Simulation summary

SrPtIn6 [#123]; r²SCAN; electron–phonon mass-enhancement parameter λ 0.39; relative contribution of the three lowest phonon branches to λ 25 %; superconducting transition temperature 0.11 K; superconducting critical temperature Tc (anisotropic calculation) 0.12 K; Tc (McMillan) 0.14 K; Tc^AD 0.14 K
Ca2GaVO6 [#14]; r2SCAN shifted to the HSE06 gap; threshold energy for direct absorption of 1 per micrometer 3.43 eV; calculated onset energy in excess of the band gap Eg 0.14 eV; threshold energy for direct absorption of 10 per micrometer 3.57 eV; direct absorption coefficient at 589 nm 0.00 per μm; ideal solar cell efficiency for a 0.5 μm thick absorber with direct absorption only 1.5 %
LiInSi2O6 [#15], temp. 600 K; r²SCAN; median heat-carrier speed in the least thermally conductive direction 2.3 km/s; median lifetime of heat-carrying phonons along the direction of lowest thermal conductivity 5.5 ps
pseudobrookite-type magnesium dititanate; PBEsol; ΔEf -3.11 eV per atom [experiment: formation enthalpy = -2509 kJ/mol, or -3.251 eV/atom (298 K, NIST-JANAF thermochemical tables)]
PtNiS4 [#10]; r2SCAN+D3(BJ); ΔEf -0.45 eV per atom
CdSc2O4 [#111]; B3LYP; lowest zone-center optical phonon frequency (negative if imaginary) 110.4 cm^-1
(101) KMnF4·H2O surface [#15], terminated by K over FH; r2SCAN+U; height of occupied surface states above the valence-band maximum (VBM) 0.36 eV; scalar surface stress ½ Tr f (positive if tensile) -0.3 N/m
aluminum nitride [#136], In_Al, 1 out of 32; PET-MAD-S 1.6 (machine-learned potential); ΔE_sub 3.53 eV
Pt0.25Pd0.75Te2 [#164], substitutionally disordered alloy; r2SCAN+rVV10; atomic volume 24.7 Å³/atom
P63/mmc Ti2AlC(0001) on F-43m ScAuSn(110); r2SCAN+rVV10 (remark: this method failed a lab check: work of separation); ideal work of separation 3.57 J m-2
VNi2Si3 [#115]; r²SCAN; unit cell dimension a 3.785 Å; lattice constant c 5.533 Å; density 5.293 g/cm3; mean nearest-neighbor separation 2.337 Å
clinopyroxene magnesium metagermanate [#15], Ge_Mg, 4e (0, 0.09, 0.25); HSE06 (remark: further charges may be stable); trap level Et − Ev (2+/0) 3.37 eV; trap depth Ec − Et (2+/0) 1.22 eV
K3LiPb3O8 [#166]; r²SCAN; principal EFG component Vzz at the K site -3.57 ×10²¹ V/m²; quadrupole asymmetry parameter for potassium 0.46; K quadrupolar coupling constant CQ (absolute value) 5.20 MHz; highest-frequency K NQR line 2.69 MHz; principal EFG component Vzz at the Li site 0.089 ×10²¹ V/m²; quadrupole asymmetry parameter for lithium 0.00
CuSiPS [#160]; HSE06 (remark: doubtful: it includes the strain energy of another functional's geometry); ΔEf -0.42 eV per atom
beta-gallium(III) oxide, S_O-Si_Ga; r²SCAN (remark: S_O–Si_Ga(+7) may not be converged; the host may rearrange around S_O–Si_Ga(+7)); metastable trap level Et − Ev (7+/6+) -0.14 eV
NbCrMn [#74]; r²SCAN; density 7.94 g/cm3
zinc-blende gallium antimonide, Cd_Ga; a hydrogen-like model (on r2SCAN's band mass) (remark: a hydrogen-like estimate); energy of the defect's acceptor level (E_VBM = 0) 0.01 eV; trap depth of the deepest defect level, relative to the nearest band edge 0.01 eV
ThTe (100) deposited on tetragonal ZrO2 (100); r2SCAN+rVV10 (remark: this method failed a lab check: work of separation); ideal work of separation 2.10 J m-2
Ti2NiIr [#69]; r²SCAN; ħω_p 3.61 eV; Fermi-surface rms average of vF 2.73 ×10⁵ m/s; resistivity–mean free path product (ρλ) 11.2 ×10⁻¹⁶ Ω m²; minimum plasma energy ħω_p 3.57 eV; max. plasma freq. 3.65 eV; ρ0λ along the best axis 11.1 ×10⁻¹⁶ Ω m²
ZrCu5 [#191]; r²SCAN; reflectivity (450 nm) 53 %; reflectivity (550 nm) 59 %; reflectivity (633 nm) 63 %; reflectivity (650 nm) 63 %
Y3Au2Si3 [#63]; r²SCAN; N(EF) 0.38 per eV per atom
Ca3Mg2Ag3 [P63/mcm]; r²SCAN; volume-specific absorption cross-section σ_abs/V of a small sphere in H₂O (400–700 nm) 32 μm²/μm³; volume-specific absorption cross-section σ_abs/V of a small sphere in H₂O (700–1350 nm) 4.3 μm²/μm³
Ac3RuO8 [C2/m]; r²SCAN; ΔEf -2.66 eV per atom
BeTe [P42/mnm]; r²SCAN; density 4.760 g/cm3; mean nearest-neighbor separation 2.430 Å; unit cell dimension a 6.889 Å; lattice constant c 4.016 Å; Te–neighbour distance averaged over the 4 closest atoms 2.456 Å [experiment: BeTe (zincblende, F-43m): density = 5.09 g/cm³ (calculated density)]